First-principles data

SrCd2P2 (P-3m1) / DFT-PBE / ΔEf: -0.61 eV atom⁻¹
SmIr (Pm-3m) / DFT-PBE / mass density: 13.24 g/cm3 / energy relative to competing phases: 80 meV atom⁻¹ / DOS at the Fermi level: 0.49 per eV per atom
B20 PtAl, at a pressure of 1.5 GPa / DFT-PBEsol / volume per atom: 14.3 A^3/atom
(001)-oriented TaNb2C3 surface (Immm), 4.8 Å thick film / PET-OMAD-S (machine-learned potential) / surface energy per unit area: 3.29 J m⁻²
CaMg2Bi2 (P-3m1), at a pressure of 1 GPa / DFT-PBEsol / volume per atom: 28.8 A^3/atom; vs experiment: CaMg2Bi2 (P-3m1) at ambient pressure: volume 29.76 Å³/atom (diffraction)
MnCoP (F-43m) / DFT-PBE / largest atom-resolved magnetic moment: 1.91 Bohr magnetons / saturation magnetization: 0.00 T / magnitude of the spin polarisation of the Fermi-level density of states: 0.0 % / FM stabilisation energy against the most favourable competing order: -18.9 meV per magnetic atom; vs experiment: MnCoP (Pnma): saturation moment per atom 1 μB (approximate)
SrIrO3 (R-3c) / DFT-r2SCAN / shear modulus G: 64 GPa
Ti2TaNbC4 (P4/mmm) / DFT-PBEsol / elastic modulus C33: 682.6 GPa / elastic modulus C44: 191.7 GPa / Hill-averaged Poisson ratio: 0.205 / polycrystalline longitudinal sound velocity: 8.508 km s⁻¹ / transverse sound velocity vt of the polycrystalline aggregate: 5.183 km s⁻¹ / elastic Debye temperature θD: 778.9 K
Fe2CrO4 (chromium ferrite) (Imma) / r2SCAN+U / mass density: 5.10 g/cm3 / energy relative to competing phases: 13 meV atom⁻¹
CaNiSi (Pnma), spin-paired calculation / DFT-r2SCAN / mass density: 4.14 g/cm3 / energy of cohesion: 4.31 eV atom⁻¹ / DOS at the Fermi level: 0.58 per eV per atom
Ba5O4(O2) (Cm) / DFT-r2SCAN / hydrostatic charge constant (dh): 29.3 pC/N / largest shear piezoelectric strain constant: 53.7 pC/N / max. thickness-shear k²: 19.9 %
KMn2ScS4 (P-3m1) / DFT-r2SCAN / E(trial's own order) − E(lowest order found, collinear or not): 15.0 meV per magnetic atom / energy gain of noncollinear order at fixed geometry: 14.1 meV per magnetic atom / angle between moments on the nearest non-collinearly aligned neighbours: 120 deg / energy lowering from the most stable collinear to a non-collinear spin structure: 12.8 meV per magnetic atom / noncoplanar energy gain ΔE vs. the lowest collinear or coplanar spin arrangement: 0.0 meV per magnetic atom / stabilization energy of the lowest collinear or noncollinear state relative to the ferromagnet: 134 meV per magnetic atom